## CdP2 (space group Cmc21)
r2SCAN+rVV10 results
atomic volume: 21.9 Å^3/atom
lab value: CdP2 (Pna21): volume 23.07 Å³/atom (diffraction)

## triclinic Ag2 Br6 Hg1 Sn2 (space group P-1, #2)
r2SCAN+rVV10 results
average QTAIM charge of Ag: 0.49 e
average QTAIM charge of Hg: 0.02 e
average QTAIM charge of Sn: 1.16 e
average QTAIM charge of Br: -0.55 e